Calculated properties

PET-OMat-S (machine-learned potential) predicts that EuAu (space group Cmcm) (+1.6% (001) biaxial strain) has a volume of 28.3 A^3/atom.
r2SCAN+rVV10 gives Na3YbCl6 (space group R3) a volume of 25.0 A^3/atom.
HISS gives stannite Ag2CoSnS4 (+1.6% (100) biaxial strain) a volume of 23.1 A^3/atom.
r2SCAN+rVV10 gives K3NaPa2Se6 (space group C2/m) a volume of 30.0 A^3/atom.
r2SCAN+SOC predicts that V5Mo4 (space group P-3m1) has a volume of 14.2 A^3/atom.
DFT-PBEsol gives MgGa2SnN4 (space group Pmm2) (-3.6% uniaxial strain along [010]) a volume of 12.4 A^3/atom.
r2SCAN+U gives NaCo2O4 (space group P21/m) a volume of 10.8 A^3/atom.
When AgTaO3 (R3c) is measured, the volume is 12.10 Å³/atom (diffraction). DFT-r2SCAN gives AgTaO3 (space group R-3) a volume of 13.6 A^3/atom.
r2SCAN+rVV10 predicts that Tl4Sc3NpTe8 (space group R-3m) has a volume of 32.3 A^3/atom.
r2SCAN+rVV10 predicts that K2AuBi (space group Cmcm) has a volume of 34.2 A^3/atom.
DFT-r2SCAN gives MoSi2C3 (space group Imm2) a volume of 11.2 A^3/atom.
DFT-r2SCAN gives RuTcO4 (space group P21) a volume of 10.5 A^3/atom.
DFT-r2SCAN predicts that La3Rh7As4 (space group C2/m) has a volume of 18.1 A^3/atom.
As measured, Ag2O (Pn-3m) has a volume of 17.98 Å³/atom (diffraction). DFT-PBEsol gives Ag2O (space group Imma) a volume of 15.8 A^3/atom.
DFT-r2SCAN gives Ca3Rh2H12 (space group P-3m1) a volume of 10.0 A^3/atom.
As measured, Si3N4 (P63/m) has a volume of 10.40 Å³/atom (295 K, diffraction). DFT-PBEsol gives cubic silicon nitride a volume of 8.3 A^3/atom.
vdW-DF3-opt2 predicts that Ti3Si4C7 (space group R3m) has a volume of 11.5 A^3/atom.
DFT-PBEsol gives Mg3Sn5 (space group Pmmm) (remark: doubtful: it relaxed to a cell whose proportions differ from the given one's by over 8%) a volume of 24.1 A^3/atom.
DFT-r2SCAN predicts that phosphorus oxynitride (space group Cc) has a volume of 12.6 A^3/atom.
DFT-r2SCAN predicts that Ti4TaMo (space group C2/m) has a volume of 16.9 A^3/atom.
DFT-r2SCAN predicts that SrAgGe3 (space group I4mm) has a volume of 22.0 A^3/atom.
DFT-r2SCAN gives CaIn2PbCl6 (space group R3) a volume of 31.9 A^3/atom.
r2SCAN+rVV10 gives Cu2MnHfS4 (space group R-3m) a volume of 17.8 A^3/atom.
MACE-MPA-0 (machine-learned potential) predicts that Sc5RhPd4 (space group P4/mmm) (-1% (100) biaxial strain) has a volume of 17.8 A^3/atom.